Calculated properties

vdW-DF2 gives chalcopyrite SnZnP2 in I-42d an isotropic shear modulus of 34.1 GPa, an isotropic Young's modulus of 84.0 GPa, an isotropic Poisson's ratio of 0.230, an elastic constant C11 of 82.8 GPa, an elastic constant C12 of 36.3 GPa and an elastic constant C13 of 36.0 GPa. When Ag (Fm-3m) is measured, the shear modulus is 27 GPa, the Young's modulus is 79 GPa (polycrystal, 291 K, worked, static or longitudinal vibrations), the Poisson's ratio is 0.37 (fcc, annealed), the C11 is 124 GPa (fcc, 298 K) and the C12 is 89.4 GPa (single crystal). MS2 gives fcc Ag an isotropic shear modulus of 36.0 GPa, an isotropic Young's modulus of 98.1 GPa, an isotropic Poisson's ratio of 0.362, an elastic constant C11 of 144 GPa, an elastic constant C12 of 106 GPa and an elastic constant C13 of 106 GPa. Experiment gives TlInSe2 (I4/mcm) a C11 of 42.11 GPa (single crystal, ultrasonic pulse-echo overlap), a C12 of 12.59 GPa (single crystal, ultrasonic pulse-echo overlap) and a C13 of 8.93 GPa (single crystal, ultrasonic pulse-echo overlap). HSEsol gives tetragonal TlInSe2 in I4/mcm an isotropic shear modulus of 15.6 GPa, an isotropic Young's modulus of 40.0 GPa, an isotropic Poisson's ratio of 0.280, an elastic constant C11 of 48.0 GPa, an elastic constant C12 of 17.0 GPa and an elastic constant C13 of 16.5 GPa. In the lab, CaMgC2O6 (R-3) shows a shear modulus of 45 GPa (dolomite, isotropic polycrystal average), a Young's modulus of 116.6 GPa (dolomite), a Poisson's ratio of 0.3 (dolomite, isotropic polycrystalline average), a C11 of 205 GPa (dolomite, 298 K), a C12 of 71 GPa (dolomite) and a C13 of 57.4 GPa (dolomite, 298 K). B3LYP predicts that dolomite CaMgC2O6 has an isotropic shear modulus of 46.7 GPa, an isotropic Young's modulus of 120 GPa, an isotropic Poisson's ratio of 0.283, an elastic constant C11 of 200 GPa, an elastic constant C12 of 66.6 GPa and an elastic constant C13 of 54.8 GPa.